Values from experiment

Tl3Co(NO2)6 (J2_1 or related cubic structure, Fm-3, Z = 4) by measurement -> volume of the unit cell 1239 Å³
HfCo2Sn (Fm-3m, 16 atoms per cell, diffraction) by measurement -> volume of the unit cell 240.4 Å³